* AuNa2O2Rb [Pnnm]: r2SCAN meta-GGA average volume per atom 18.8 Å^3/atom; vs experimental value: volume = 18.90 Å³/atom (diffraction)
* As3C3Cr2Ti4 [C2/c]: r2SCAN meta-GGA mean Bader effective charge QB of Ti 1.61 e, mean Bader effective charge QB of Cr 1.14 e, mean Bader effective charge QB of C -1.85 e, mean Bader effective charge QB of As -1.05 e
* scheelite-type O4SrW, neutral O vacancy (VO): r²SCAN with the RPA's correction O vacancy formation energy with RPA correction 5.56 eV
* Ge covered by a-Nb0.6Si0.4O2.3: r²SCAN with hybrid band edges (remark: a learned potential made the glass; this method failed its lab check) electron barrier height 1.628 eV, hole barrier height 3.892 eV